Computed values

Within PBEsol, monoclinic ZnNaRbO2 (C2/m) is found to have a volume of 15.7 Å³ per atom. orthorhombic Ga3PdSr2 (Pmm2) was studied in PET-OMAD-S (machine-learned potential), where its volume equals 24.5 Å³ per atom. Within r2SCAN, MgLa2SiO6 (R-3) is found to have a volume of 11.1 Å³ per atom. Within SG4, orthorhombic Al7Ag5 (Amm2) is found to have a volume of 16.3 Å³ per atom. Hf6ZnAl (P4/mmm) was studied in r2SCAN, where its volume equals 19.9 Å³ per atom. Within LDA, orthorhombic In5La4S13 (Pbam) is found to have a volume of 22.6 Å³ per atom. In experiments on In5La4S13 (Pbam), the volume is 23.38 Å³/atom (diffraction). BaIn3Ge (I4mm) was studied in r2SCAN, where its volume equals 28.7 Å³ per atom. Within r2SCAN, tetragonal PuHO (P4/nmm) is found to have a volume of 14.1 Å³ per atom. Within r2SCAN, a randomly mixed alloy of CuIn0.5B0.5S2 (I-42d) is found to have a volume of 17.4 Å³ per atom. Within r2SCAN, full-Heusler SnFeCo2 is found to have a volume of 13.2 Å³ per atom. Within r²SCAN+rVV10, monoclinic Th4PSe2S (P2/m) is found to have a volume of 25.1 Å³ per atom. monoclinic Cd4Se3Te (Pm) was studied in HSE06, where its volume equals 30.5 Å³ per atom.